First-principles data

[r²SCAN with HSE06 band edges] Nb/In2AsP(001) metal-semiconductor junction (remark: this method failed a lab check: a barrier's change between two contacts on one III–V crystal; this method failed a lab check: a barrier's change between two nitrides or other such compounds on Si or Ge): Schottky barrier height for electrons = 0.03 eV, Schottky barrier height for holes = 0.72 eV
[r²SCAN] Zr3RhIrIn3 [P-6]: mean atoms-in-molecules (AIM) charge on Zr = 1.56 e, mean atoms-in-molecules (AIM) charge on Rh = -1.61 e, mean atoms-in-molecules (AIM) charge on Ir = -1.93 e, mean atoms-in-molecules (AIM) charge on In = -0.38 e
[r²SCAN] cubic Zn3Zr3N [Fd-3m], (110) facet, terminated by a half-occupied layer of Zn, with 2 Zr beneath and, on the other side, terminated by a half-occupied layer of Zn, with Zr2Zn3N beneath: mean E_surf = 1.98 J/m², average isotropic surface stress (positive = tensile) = 1.9 N/m
[r²SCAN] tetragonal iron monophosphide (FeP) [I4/mmm]: bulk modulus K = 109 GPa [lab value: FeP (MnP-type orthorhombic, Pnma): bulk modulus 205 GPa (high-pressure diffraction)]
[r²SCAN] Dy5Si3B [P63/mcm]: mean imaginary part of the interband dielectric function from 800 to 2500 nm = 25
[MS0] wurtzite MgTe [P63mc], -1.5% uniaxial strain along [11-20]: volume = 33.8 Å³/atom [lab value: unstrained MgTe (P63mc): volume 33.00 Å³/atom (diffraction)]
[r²SCAN+rVV10] Li2InGaSe4 [I-4]: volume = 24.4 Å³/atom
[r²SCAN] monoclinic lead tellurate (PbTeO4) [C2/c]: m_e* (DOS) = 2.1 m_e, electron effective density of states (Nc) at 300 K = 7.6e+19 per cm³, energy distance from the lowest conduction band to the next = 1.77 eV, effective hole mass = 2.7 m_e, density-of-states mass m_d* for holes = 5.3 m_e, valence-band effective DOS at 300 K = 3.1e+20 per cm³
[r²SCAN] monoclinic Nb2Se3 [P2_1/m], (10-1) facet, Se-terminated, with Se and Se beneath: Se surface-atom displacement along the outward normal, referenced to the slab center = -0.07 angstrom
[r²SCAN] Mn5CrO8 [C2/m]: mean free path above which phonons carry half of the heat at 300 K (Boltzmann transport, r²SCAN) = 63.6 nm, r2SCAN BTE 4ph share of heat-carrying phonon scattering at T = 300 K = 4.5 %
[r²SCAN+SOC] NiMn3O8 [R-3m]: MAE per unit volume = 0.62 MJ/m³, magnetocrystalline anisotropy energy = 0.16 meV per magnetic atom, magnetic anisotropy field H_K = 1.8 T, hardness parameter κ = 1.04, theoretical maximum energy product = 144 kJ/m³, magnetization due to electron spin = 0.85 T
[r²SCAN with HSE06 band edges] MnAlSi [I4mm], Sb on Si's site (remark: further charges may be stable): (+/0) charge transition level above the VBM = 1.48 eV, (+/0) charge transition level below the CBM = 0.56 eV
[r²SCAN] Zr2Co2Ag [Immm], +1.5% biaxial strain in the (001) plane: lowest zone-centre optic mode frequency (negative when imaginary) = 107.4 cm⁻¹
[r²SCAN+rVV10] Tl2BiSbSe4 [Imma]: nearest-neighbour Sb–Se distance = 2.92 angstrom, nearest-neighbour Bi–Se distance = 2.96 angstrom, nearest-neighbour Tl–Se distance = 3.16 angstrom
[r²SCAN+U] triclinic MnCs3O3 [P-1]: nearest-neighbour Mn–O distance = 1.86 angstrom, nearest-neighbour Cs–O distance = 2.84 angstrom
[r²SCAN] tetragonal Pd2BaP2 [P4/mmm]: (1/ρ)(dρ/dT) at 300 K = 0.37 % per K, resistivity ρ at T = 77 K = 2.8 μΩ·cm, 8 nm wire resistivity at 300 K along the best of three axes = 28 μΩ·cm, current-weighted MFP at 300 K = 13 nm, Drude relaxation time at 300 K = 14 fs, electronic contribution to the thermal conductivity at 300 K (Wiedemann–Franz law) = 42 W m-1 K-1
[r²SCAN] tetragonal Pd2LaP2 [P4/nmm]: mean imaginary part of the interband dielectric function from 800 to 2500 nm = 32
[rVV10] triclinic C6H3I2NSe3 [P-1] (remark: doubtful: the gap is so narrow that the bands may be inverted): reciprocal of the direction-averaged inverse hole effective mass = 0.819 m_e
[GGA-PBEsol] trigonal NiCo3Ru2 [P3m1], (11-20) facet, 3.9 Å thick film: DOS near E_F (about ±0.2 eV) = 1.369 states/eV per atom, spin polarization ratio near the Fermi energy = -36.72 %, maximum site-projected spin moment = 1.927 μ_B
[HSE] amorphous ZrSiO4, interstitial Cl (remark: this method missed its lab check; a learned potential made the glass): σ of the vertical level E − E_V over sites, q = 0 → -1 = 0.39 eV
[r²SCAN] Cu3TaTeSe2S [Cm]: CBM effective mass = 1.10 m_e
[MACE-MPA-0 (machine-learned potential)] tetragonal PtPbO4 [I4_1md]: volume = 13.1 Å³/atom
[r²SCAN] tetragonal FeNb4Si [P4/mcc], (100) facet, Nb-terminated, with Nb and Fe beneath: work function Φ = 3.54 eV
[r²SCAN] LaRhIrGe2 [P4/nmm]: unscreened plasma frequency = 3.86 eV, Fermi-surface rms average of v_F = 4.29 ×10⁵ m/s, ρ_0 × λ = 15.2 ×10⁻¹⁶ Ω m², ħω_p,min = 2.20 eV, largest principal value of ω_p = 4.47 eV, ρλ product along the best axis = 11.9 ×10⁻¹⁶ Ω m²
[r²SCAN] LaNi2Al9 [I41/amd]: bare Drude plasma energy = 3.65 eV, minimum unscreened plasma energy over polarizations = 3.17 eV, lowest plasmon frequency = 15.35 eV, plasmonic figure of merit −ε′/ε″ at 633 nm = 0.26, percentage of solar radiation absorbed by an opaque slab = 31 %, daylight transmission at 10 nm thickness = 16 %
[HSE] alpha-AlLiSi2O6, O vacancy (V(O)), Wyck. 8f, x/a = 0.13, y/b = 0.27, z/c = 0.7 (remark: further charges may be stable): (2+/0) charge transition level above the VBM = 3.86 eV, (2+/0) charge transition level below the CBM = 3.68 eV
[r²SCAN+U] monoclinic CuNi2P2O8 [P2_1/c], at T = 600 K: lattice thermal conductivity = 4.6 W m-1 K-1, lattice thermal conductivity κ_pure of isotopically pure material = 4.6 W m-1 K-1, κ_lat (grain size 100 nm) = 3.5 W m-1 K-1, thermal diffusivity due to phonons = 1.4 mm²/s, ρc_v = 3.32 MJ/(m³ K), heat-capacity-weighted relative anharmonic linewidth (% of phonon frequency) = 3.2
[r²SCAN with HSE06 band edges] tetragonal Cu2SrO2 [I4_1/amd], Cu antisite on the Sr site (Cu(Sr)): spectral width of the emission at T = 300 K (h⁺ capture, initial q = -3) = 0.44 eV
[r²SCAN] monoclinic InMg2Ge [P2_1/m]: formation energy per atom = -0.12 eV/atom
[HSE] β-tin monosulfide, Sn-site Li (Li(Sn)) (remark: By its imaginary polar vibration the perfect crystal would distort at 0 K, and these numbers are for the undistorted form): (0/-) charge transition level above the VBM = 0.00 eV, (0/-) charge transition level below the CBM = 0.57 eV
[r²SCAN shifted to the HSE06 gap] monoclinic LiAcO4Te [P2_1/m]: refractive index n (λ → ∞) = 1.99, ε_inf = 3.94, n at 589 nm = 2.04, long-wavelength birefringence = 0.160, birefringence Δn at 589 nm = 0.185, Abbe number = 26
[r²SCAN+rVV10] F-43m CdS(110) on P4/nmm LaCuOSe(102): W_sep = 0.81 J/m², smallest cross-interface atomic separation = 2.26 angstrom, interface dipole = 0.97 eV